Computed values

According to evGW0@PBEsol, ruthenium tetroxide (space group C2/c) (at 6 GPa) has a computed minimum direct band gap of 4.433 eV. According to r²SCAN, NiCd (space group P4/mmm) has a modulus of rigidity of 49 GPa and a Young's modulus of elasticity of 131 GPa. According to GGA-PBEsol, CdHg$_4$Se$_4$Te (space group I$\bar{4}$m2) has a min. optical phonon freq. at Γ (imag. as negative) of 16.07 cm^-1. At the HISS level, Ti$_3$Sn (space group I4/mmm) shows an electronic density of states near the Fermi level (within about 0.2 eV) of 0.690 states/eV per atom and an average v$_F$ of 3.193 10⁵ m/s. According to r²SCAN, Sr$_3$Pt$_4$Al$_4$ (space group I$\bar{4}$3m) has a distance between the nearest platinum and aluminum atoms of 2.50 Å and a distance between the nearest strontium and platinum atoms of 3.22 Å. According to HSE06, tin monosulfide (space group P4/m) has a computed E$_{gap}$ of 1.2 eV. When SnS (alpha-SnS, orthorhombic Pnma) is measured, the band gap is 1.05 eV. At the r2SCAN+rVV10 level, C$_{16}$H$_{10}$ClCuN$_5$O (space group P$\bar{1}$) shows an electron m* at 2° relative to [011] of 1.4 m₀, an effective electron mass at 3° to the a* axis of 3.1 m₀ and an electron m* at 12° relative to [01$\bar{1}$] of 18 m₀. At the r²SCAN level, YRuPd$_2$Ga$_4$ (space group R$\bar{3}$m) shows an Y 4d electron count per atom (filled states) of 2.1, a DOS-weighted average of E − E$_F$ over occupied Y 4d states of -2.20 eV, a Ru 4d electron count per atom (filled states) of 7.6, a DOS-weighted average of E − E$_F$ over occupied Ru 4d states of -2.50 eV, a Pd 4d electron count per atom (filled states) of 9.2 and a DOS-weighted average of E − E$_F$ over occupied Pd 4d states of -3.91 eV. According to r²SCAN, CdZn$_2$Te$_3$ (space group Cc) has a heat of formation of -0.6 eV atom⁻¹. At the r2SCAN+rVV10 level, ScPSe$_4$ (space group C2/m) (at 600 K) shows a median heat-carrier speed in the least thermally conductive direction of 1.1 km/s and a median heat-carrier lifetime in the least thermally conductive direction of 8.9 ps. According to r2SCAN with spin–orbit coupling, Li3MoCl6 (space group P-31c) has an anisotropy constant K of -0.088 MJ/m³, a MCA energy of -0.11 meV per magnetic atom and a μ₀M_spin of 0.17 T. According to r2SCAN+rVV10, Y4MnSe7 (space group Cm) has a slope of E$_g$ versus pressure of -38.4 meV/GPa, a computed bandgap volume deformation potential α$_V$ of 2.62 eV, a computed rate of change of the minimum vertical gap with the natural logarithm of volume of 3.24 eV, a d ln μ/d ln V of the magnetic moment μ of 0.11 and a bulk modulus −V(∂P/∂V) of 68.1 GPa. At the r2SCAN+rVV10 level, a 2D slab of CuAsSe$_2$ (space group Pnma) (1 layer) shows a cleavage energy of 0.6 J/m². At the r²SCAN level, PdAlO$_2$ (space group P6$_3$/mmc) (remark: metallic, and in good metals electrons carry most of the heat) shows an electronic thermal conductivity LσT at 300 K (Wiedemann–Franz) of 180 W/m·K, a ratio of bulk modulus to shear modulus of 1.99, a longitudinal acoustic velocity of 7.23 km/s, a sound velocity v$_T$ (shear mode) of 3.96 km/s, a Debye velocity of 4.42 km/s, a θ$_D$ of 604 K and a minimum lattice contribution to the thermal conductivity of 1.8 W/m·K. According to r²SCAN, YRhGa$_2$ (space group Cmcm) has a minimum Ga–Ga interatomic distance of 2.59 Å, a distance between the nearest rhodium and gallium atoms of 2.60 Å and a distance between the nearest yttrium and rhodium atoms of 2.85 Å. At the r2SCAN+rVV10 level, Ag$_2$PbHgCl$_6$ (space group R3) shows an electron effective mass m* of 1.60 m₀.